Q: What does r2SCAN meta-GGA give for scheelite-type ScVO4?
A: The calculated density is 4.25 g/cm^3, the energy above the lowest-energy combination of other phases is 24 meV per atom and the cohesive energy Ec is 6.46 eV atom⁻¹.
Experiment gives ScVO4 (I41/amd) a density of 3600 kg/m³.

Q: What does r2SCAN+rVV10 give for SnAsBr in P-3m1, no. 164?
A: The calculated Eg^dir is 1.14 eV.

Q: What does r2SCAN meta-GGA give for CuZr2S4 in Fd-3m, no. 227?
A: The calculated density is 4.42 g/cm^3, the energy above the lowest-energy combination of other phases is -1 meV per atom, the cohesive energy Ec is 5.42 eV atom⁻¹ and the DOS at the Fermi level is 0.40 per eV per atom.

Q: What does DD-RSH-CAM with spin-orbit coupling give for ZrSiO4 in I41/amd, no. 141?
A: The calculated band-gap energy is 8.07 eV.
Experimentally, it has a band gap of 6.5 eV (body-centred tetragonal, approximate).

Q: What does r2SCAN meta-GGA give for delafossite CuFeO2 in R-3m, no. 166?
A: The calculated density is 5.55 g/cm^3, the energy above the lowest-energy combination of other phases is 32 meV per atom and the cohesive energy Ec is 4.78 eV atom⁻¹.
Experimentally, CuFeO2 (R-3m) has a density of 5.41 g/cm³ (delafossite, natural mineral).

Q: What does r2SCAN+rVV10 give for CoSeI in Pmmn, no. 59?
A: The solar absorptivity of a planar surface is 60 %, the localised surface plasmon Q factor (−ε1/ε2) for 633 nm light is 0.00, the reflectivity at 633 nm is 41 %, the light transmittance τv of a layer of thickness 10 nm under daylight illumination is 38 % and the reflectivity difference ΔR between polarisations at λ = 633 nm is 7 points.

Task: estimate the r2SCAN linear response result for CsYMnS3 in Cmcm, no. 63.
Answer: spin-wave bandwidth (linear response) 33 meV, Curie-Weiss temperature from linear response -351 K and magnon velocity from linear response 20.3 km/s

Task: estimate the r2SCAN meta-GGA result for half-Heusler TiNiSn in F-43m, no. 216 (under 5 GPa).
Answer: cell length a 5.842 Å, calculated density 7.506 g/cm^3, avg. NN distance rNN 2.529 Å, shortest Ti nearest-neighbour distance 2.529 Å, first-shell Ti bond distance (max.) 2.529 Å and relative volume change -3.341 %
As measured, TiNiSn (AgAsMg type, F-43m) at ambient pressure has a density of 7.14 g/cm³ (powder, X-ray density). As measured, TiNiSn (F-43m) at ambient pressure has a = 5.939 Å (powder XRD).

Q: What does DFT-LDA give for hexagonal MgB2?
A: The lowest Γ-point phonon frequency excluding acoustic modes (imaginary reported as negative) is 347.7 cm-1.

Task: estimate the r2SCAN meta-GGA result for Na3Mo4O13 in Fmm2, no. 42.
Answer: net magnetic moment μ 0.00 μB/atom

Task: estimate the r2SCAN+U result for Hg2FeWO6 in P-1.
Answer: calculated density 10.02 g/cm^3 and energy above the lowest-energy combination of other phases 154 meV per atom

Task: estimate the PET-MAD-S 1.6 (machine-learned potential) result for chalcopyrite NaPN2 in I-42d.
Answer: enthalpy of formation -0.84 eV atom⁻¹

Task: estimate the r2SCAN meta-GGA result for ScIrF6 in R-3.
Answer: enthalpy of formation -2.88 eV atom⁻¹

Task: estimate the r2SCAN+rVV10 result for Cs2PdGeCl6 in Fm-3m, no. 225.
Answer: calculated density 4.13 g/cm^3, energy above the lowest-energy combination of other phases 76 meV per atom and cohesive energy Ec 3.30 eV atom⁻¹

Q: What does DFT (PBEsol) give for GaInP2 in P3m1, no. 156?
A: The calculated density is 4.517 g/cm^3, the avg. NN distance rNN is 2.405 Å, the cell length a is 3.984 Å, the lattice constant c is 6.591 Å and the In-site bond length averaged over the 4 nearest neighbours is 2.504 Å.

Q: What does r2SCAN meta-GGA give for NiRu in R-3m, no. 166 (keeping the NiCu lattice)?
A: The net magnetic moment μ is 0.00 μB/atom.

Task: estimate the r2SCAN meta-GGA result for Pb(N3)Cl in P21/m, no. 11.
Answer: optical permittivity ε_opt 4.96

Task: estimate the r2SCAN meta-GGA result for Ti2Mn2H in Imma, no. 74.
Answer: maximum local moment m_max 2.70 μ_B, saturation magnetic polarisation Js 0.16 T and magnitude of the spin polarization at the Fermi level 7 %

Task: estimate the r2SCAN+rVV10 result for CaSnS2 in R-3m.
Answer: net magnetic moment μ 0.00 μB/atom

Task: estimate the r2SCAN+rVV10 result for YSnTe2Se2 in P4/nmm, no. 129.
Answer: cell volume per atom 27.4 A^3/atom

Task: estimate the r2SCAN meta-GGA result for strontium-intercalated graphite (SrC6).
Answer: enthalpy of formation -0.08 eV atom⁻¹

Q: What does r2SCAN+U give for K2Mo4O11 in Cc?
A: The calculated density is 5.06 g/cm^3.

Q: What does DFT-LDA give for Ga2MnGeTe5 in P3m1, no. 156?
A: The electronic DOS in a window of about ±0.2 eV centered on the Fermi energy is 0.503 states/eV per atom, the spin polarisation near the Fermi level is -13.07 % and the largest local magnetic moment (spin contribution) is 3.317 μ_B.

Task: estimate the r2SCAN meta-GGA result for rock-salt NbC in Fm-3m (+1.5% uniaxial strain along [001]).
Answer: electronic DOS in a window of about ±0.2 eV centered on the Fermi energy 0.358 states/eV per atom, mean Fermi speed 8.346 10⁵ m/s, orientationally averaged unscreened plasma frequency 7.599 eV, Drude ħω_p (ab-plane component) 7.644 eV, unscreened plasma frequency along c 7.509 eV and directionally averaged resistivity–mean free path product 7.209 10⁻¹⁶ Ω m²